Dy2Sr3O6 (space group R-3c)
functional: HSE06
cell volume per atom: 16.0 Å3/atom

L10 PtZn (space group P4/mmm)
functional: PBEsol
cell volume per atom: 14.0 Å3/atom
measured: volume 14.40 Å³/atom (diffraction)

CoCu2Sr2O2S2 (space group I4/mmm)
functional: r2SCAN
cell volume per atom: 15.6 Å3/atom
measured: volume 15.68 Å³/atom (diffraction)

TaZr2KS6 (space group P-31m)
functional: r2SCAN+rVV10
cell volume per atom: 26.1 Å3/atom

SrBiO2I (space group Cmcm)
functional: PBE
cell volume per atom: 24.0 Å3/atom
measured: volume 22.80 Å³/atom (diffraction)

Mo2W (space group I4/mmm)
functional: EAM (force field)
cell volume per atom: 15.8 Å3/atom

zinc oxide (space group F-43m), biaxially strained by -1% in the (001) plane
functional: PET-OMAD-S+D3(BJ) (machine-learned potential)
cell volume per atom: 11.5 Å3/atom
measured: unstrained ZnO (P63mc): volume 11.90 Å³/atom (293 K, diffraction)

lithium iron nitride (space group Ibam)
functional: r2SCAN
cell volume per atom: 9.2 Å3/atom

AlMoNb2Zr2 (space group Cmcm)
functional: PBEsol
cell volume per atom: 18.5 Å3/atom

Rb2PtC2 (space group P-3m1)
functional: AM05
cell volume per atom: 26.4 Å3/atom
measured: volume 26.08 Å³/atom (diffraction)

CsAgPdBr6 (space group F-43m)
functional: r2SCAN+rVV10
cell volume per atom: 31.9 Å3/atom

CrRb3F7 (space group P4/mbm)
functional: r2SCAN+U
cell volume per atom: 17.2 Å3/atom
measured: volume 17.53 Å³/atom (diffraction)

VMn3PN5 (space group P2_1)
functional: r2SCAN
cell volume per atom: 11.2 Å3/atom

HgRb2O2 (space group I4/mmm)
functional: PBE
cell volume per atom: 25.9 Å3/atom
measured: volume 24.20 Å³/atom (diffraction)

rubidium hexachloroplumbate (space group Fm-3m)
functional: LDA
cell volume per atom: 26.8 Å3/atom
measured: volume 29.63 Å³/atom (diffraction)

In2AlNAs2 (space group I-4m2)
functional: r2SCAN
cell volume per atom: 21.8 Å3/atom

wurtz-kesterite copper zinc silicon selenide
functional: r2SCAN+rVV10
cell volume per atom: 20.9 Å3/atom

NiW3 (space group Pm-3m)
functional: PBE
cell volume per atom: 14.9 Å3/atom

Sn3TiS8 (space group R-3m), biaxially strained by +2.25% in the (0001) plane
functional: PBEsol
cell volume per atom: 23.0 Å3/atom

CoSe2Cl2 (space group P2/m)
functional: r2SCAN+rVV10
cell volume per atom: 21.5 Å3/atom

L12 SnPt3 (space group Pm-3m), external pressure of 4 GPa
functional: PET-OMAD-S (machine-learned potential)
cell volume per atom: 15.7 Å3/atom
measured: SnPt3 (Pm-3m) at ambient pressure: volume 16.00 Å³/atom (diffraction)

Nowotny–Juza MgLiAs
functional: PBE
cell volume per atom: 19.9 Å3/atom

platinum, under uniaxial strain of -1.6% in the [110] direction
functional: PW91
cell volume per atom: 15.6 Å3/atom
measured: unstrained Pt (Fm-3m): volume 15.08 Å³/atom (diffraction)

BeCe2Si3 (space group P-6m2)
functional: PBE
cell volume per atom: 19.2 Å3/atom